First-principles data

HfSnGe$_2$O$_8$ in Cmmm was studied in HSE06 hybrid DFT, where its computed E$_g$ (direct) equals 3.700 eV.
Within MGGAC, orthorhombic Cd$_2$SnO$_4$ is found to have a computed E$_g$ (direct) of 1.434 eV.
cubic CaSiO3 perovskite in Pm-3m was studied in DD-RSH-CAM, where its computed E$_g$ (direct) equals 8.827 eV.
Within MN12-SX, ordered Ge$_{0.5}$Si$_{0.5}$O$_2$ in Cmmm (-0.8% biaxial strain in the (010) plane) is found to have a computed E$_g$ (direct) of 5.415 eV.
Within TASK, C$_8$H$_6$Te$_2$ in P2$_1$/c is found to have a computed E$_g$ (direct) of 2.657 eV.
Within HSEsol, GeSi$_2$ in P2/m is found to have a computed E$_g$ (direct) of 1.107 eV.
Within HISS, an atomically thin sheet of NiO$_2$ is found to have a computed E$_g$ (direct) of 3.891 eV.
Mg4CdTe5 in R3m was studied in HSE06 hybrid DFT, where its computed E$_g$ (direct) equals 2.531 eV.
Within AM05, MgAl$_2$O$_4$ spinel (+1.6% uniaxial strain along [110], other dimensions held) is found to have a computed E$_g$ (direct) of 5.134 eV.
Hf$_2$N$_2$O in I4/mmm was studied in HSE06 hybrid DFT, where its computed E$_g$ (direct) equals 3.362 eV.
AuSnAs in C2 was studied in HSE06 hybrid DFT, where its computed E$_g$ (direct) equals 0.848 eV.
Within HSE06 hybrid DFT, ordered Ge$_{0.5}$Si$_{0.5}$C in P$\bar{4}$m2 (-1.2% biaxial strain in the (001) plane) is found to have a computed E$_g$ (direct) of 2.723 eV.
CsAlSe$_3$ in Cc was studied in HSE06 hybrid DFT, where its computed E$_g$ (direct) equals 2.923 eV.
CsAuHgTe$_2$ in Cmme was studied in sX-LDA, where its computed E$_g$ (direct) equals 1.700 eV.
Within HSE06 hybrid DFT, ordered Sc$_{0.25}$Ga$_{0.25}$Al$_{0.5}$N in C2/m is found to have a computed E$_g$ (direct) of 3.411 eV and a m$_h$* (harmonic average over directions) of 0.517 mₑ.
Within HSE06 hybrid DFT, a (110) slab of Cd$_2$ZnSe$_3$ in Cmc2$_1$ (12.3 Å film) is found to have a computed E$_g$ (direct) of 2.342 eV. As measured, bulk Cd2ZnSe3 (alloy, P63mc) has a band gap of 1.99 eV (295 K, photoluminescence).
PbSnSSe in Cm was studied in r2SCAN0, where its computed E$_g$ (direct) equals 2.220 eV.
MgZn$_2$O$_3$ in I$\bar{4}$m2 (-2.25% biaxial strain in the (110) plane, other dimensions held) was studied in HLE17, where its computed E$_g$ (direct) equals 3.087 eV. Experiment gives MgZn2O3 (alloy, P63mc) a band gap of 3.99 eV (film, optical transmission).
BiAsTe$_2$S in P2/m was studied in HSE03, where its computed E$_g$ (direct) equals 0.562 eV.
Within HSE06 hybrid DFT, wurtzite ZnO in P6$_3$mc is found to have a computed E$_g$ (direct) of 2.514 eV. Experiment gives it a band gap of 3.2 eV (300 K).
Within GW (G0W0 from PBEsol), CdZn$_5$Se$_6$ in P$\bar{4}$m2 is found to have a computed E$_g$ (direct) of 1.964 eV. When CdZn5Se6 (alloy, F-43m) is measured, the band gap is 2.43 eV (295 K, free-exciton photoluminescence).
Zr$_3$S$_4$Se$_2$ in P3m1 was studied in rVV10, where its computed E$_g$ (direct) equals 0.985 eV.
Within rVV10, C$_2$H$_4$N$_2$Te$_2$ in P2$_1$/c is found to have a computed E$_g$ (direct) of 0.949 eV.